DFT results

Q: What does HSE06 give for YPd2Al in P63/mmc (+1% biaxial strain in the (0001) plane)?
A: The electronic density of states near the Fermi level (within about 0.2 eV) is 0.475 states/eV per atom, the strain energy is 2.066 meV/atom and the average in-plane stress (σxx + σyy)/2 (tensile > 0) is 1.745 GPa.

Q: What does r2SCAN with HSE06 band edges give for a boron vacancy in Mg2B24C in P-4n2 (8i site, fractional coordinates 0.08, 0.33, 0.6, growth regime where this defect forms most readily)?
A: The formation energy E_f of the defect with charge -1 for a Fermi level at the top of the valence band is 4.98 eV, the formation energy E_f of the defect with charge -2 for a Fermi level at the top of the valence band is 6.92 eV and the formation energy E_f of the defect with charge -3 for a Fermi level at the top of the valence band is 10.22 eV.

Q: What does HSE06 give for NaAgGaF6 in P42nm?
A: The largest absolute integrated magnetization in any Ag atomic sphere is 0.66 μB.

Task: estimate the r2SCAN result for ScAsO3 in R3m (T = 300 K).
Answer: ω at 50% κph accumulation (100 nm grains) 81 cm⁻¹ and ω at 90% κph accumulation (100 nm grains) 144 cm⁻¹

Task: estimate the r2SCAN+rVV10 result for NaV5Te8 in Cm.
Answer: average Na Bader charge 0.88 e, average V Bader charge 1.14 e and average Te Bader charge -0.82 e

Task: estimate the rVV10 result for C2P4O4Se3 in C2/c.
Answer: lowest zone-center optical phonon frequency (negative if imaginary) -37.72 cm⁻¹

Q: What does r2SCAN give for NiAuSe2 in P63/mmc?
A: The electron occupation of the 3d subshell per nickel atom is 8.6, the nickel 3d band centre (filled states only, Fermi level at zero) is -2.61 eV, the electron occupation of the 5d subshell per gold atom is 9.6, the gold 5d band centre (filled states only, Fermi level at zero) is -3.36 eV, the electron occupation of the 4p subshell per selenium atom is 4.5 and the selenium 4p band centre (filled states only, Fermi level at zero) is -3.73 eV.

Task: estimate the r2SCAN+D3(BJ)+SOC result for Rb2BaThSe4 in P2/m (remark: doubtful).
Answer: mh* (harmonic average over directions) 0.748 m_e

Task: estimate the r2SCAN result for strontium hexafluoroarsenate (Sr(AsF6)2) in I-42d.
Answer: Sr phonon band center 132 cm⁻¹, As phonon band center 346 cm⁻¹ and F phonon band center 345 cm⁻¹

Q: What does MS2 give for LaGaB2O6 in R-3 (using the YGaB2O6 cell parameters)?
A: The computed band gap is 5.31 eV.

Task: estimate the HSE06 result for AlB2-type magnesium diboride (remark: doubtful: it includes the strain energy of another functional's geometry).
Answer: ΔEf -0.13 eV per atom
When it is measured, the formation enthalpy is -0.178 eV/atom (calorimetry).

Task: estimate the optB86b-vdW result for ZnGeSe3 in R-3 (remark: doubtful: it includes the strain energy of another functional's geometry).
Answer: ΔEf -0.25 eV per atom

Q: What does r2SCAN+rVV10 shifted to the HSE06 gap give for FrSmZnSe3 in Cmcm?
A: The a-axis refractive index at 589 nm is 2.50, the RI at 589 nm (along b) is 2.36 and the refractive index along the c axis at 589 nm is 2.50.

Task: estimate the r2SCAN result for VMoAs2 in P-3m1.
Answer: atomic volume 15.6 Å³/atom

Task: estimate the r2SCAN+rVV10 result for CaTe in I-4m2.
Answer: net magnetization 0.00 μB/atom

Task: estimate the r2SCAN+rVV10 result for orpiment (arsenic(III) sulfide) in P21/c.
Answer: dω_max/dP -0.5 cm-1/GPa, γi of the highest-frequency mode -0.02, minimum mode Grüneisen parameter for frequencies at or above 50 cm-1 -0.19 and bulk modulus 15 GPa
Measurements on it find a bulk modulus of 13.3 GPa (monoclinic alpha (orpiment), 300 K, high-pressure powder XRD).

Task: estimate the r2SCAN+rVV10 result for ordered InSb0.25As0.75 in P-43m.
Answer: density 5.63 g/cc, signed distance to the hull of all other phases (positive above) 18 meV/atom, E_coh per atom 3.12 eV per atom and D(EF) 0.00 per eV per atom

Q: What does PBEsol give for AgCuPS4 in I-4?
A: The atomic volume is 20.8 Å³/atom.

Q: What does r2SCAN give for Zr6PtO in P-1?
A: The Zr 4d projected DOS at the Fermi level (states/eV per Zr atom) is 0.97, the Pt 5d projected DOS at the Fermi level (states/eV per Pt atom) is 0.49 and the O 2p projected DOS at the Fermi level (states/eV per O atom) is 0.037.

Q: What does r2SCAN+rVV10 give for actinium triiodide (AcI3) in P-31m (spin polarization neglected)?
A: The density is 4.95 g/cc and the E_coh per atom is 3.77 eV per atom.

Q: What does r2SCAN give for Li2SrAsH in Cmcm?
A: The atomic volume is 17.2 Å³/atom.

Task: estimate the r2SCAN+SOC result for Cs2Rb3TlF6 in C2/m.
Answer: valence-band spin splitting Δv 0.00 meV, valence-band linear Rashba/Dresselhaus spin-splitting coefficient 0.00 eV Å, spin-orbit-induced spin splitting in the conduction band 0.00 meV and coefficient α of the linear-in-k spin splitting in the conduction band 0.00 eV Å

Q: What does r2SCAN give for Hf3TiP4 in P3m1?
A: The ħω_p (intraband, unscreened) is 3.05 eV, the smallest eigenvalue of the unscreened plasma frequency tensor is 2.15 eV, the lowest plasmon frequency is 19.66 eV, the localized surface plasmon resonance quality factor −ε1/ε2 at 633 nm is 0.10, the αs (opaque sample) is 45 % and the luminous transmittance T_lum for a 10 nm thin film is 28 %.

Q: What does r2SCAN+rVV10 give for orthorhombic palladium diselenide?
A: The exfoliation energy per unit area is 26.6 meV/Å^2.

Task: estimate the r2SCAN+SOC result for Cs2RuCl4F2 in I4/mmm.
Answer: magnetocrystalline anisotropy energy per unit volume -3.65 MJ/m³ and magneto-crystalline anisotropy energy E_MCA -5.6 meV per magnetic atom

Task: estimate the r2SCAN+rVV10 result for Rb3Ca2PbBr9 in P-3m1.
Answer: atomic volume 37.4 Å³/atom

Q: What does PBEsol give for SrInGeH in P3m1 (remark: without LO-TO splitting)?
A: The highest Γ-point phonon frequency is 1039 cm⁻¹.

Task: estimate the r2SCAN result for MgInGa4S8 in F-43m (-2% [111] uniaxial strain).
Answer: lowest zone-center optical phonon frequency (negative if imaginary) 68.68 cm⁻¹

Task: estimate the r2SCAN result for ZnVO3F in P21/m (T = 300 K).
Answer: median phonon mean free path for heat conduction 1.6 nm, median group velocity vg of the heat carriers 3.0 km s⁻¹ and median τph (heat carriers) 0.59 ps

Q: What does r2SCAN give for K3In3RuO8 in R-3m?
A: The electron DOS mass mde is 10 m_e, the CB effective density of states at 300 K is 7.9e+20 per cm³, the energy separation to the next conduction band of the same spin is 0.00 eV, the spin splitting between the conduction band edges is 1.11 eV, the hole effective mass is 9.7 m_e and the density-of-states mass md* for holes is 11 m_e.

Task: estimate the r2SCAN+rVV10 result for Ag2MnSnSe4 in Pmn21 (T = 300 K).
Answer: ω at 50% κph accumulation (100 nm grains) 34 cm⁻¹ and ω at 90% κph accumulation (100 nm grains) 88 cm⁻¹

Q: What does r2SCAN give for HgRh(SO4)2 in P-1?
A: The absolute local spin moment on Hg including SOC is 0.33 μB.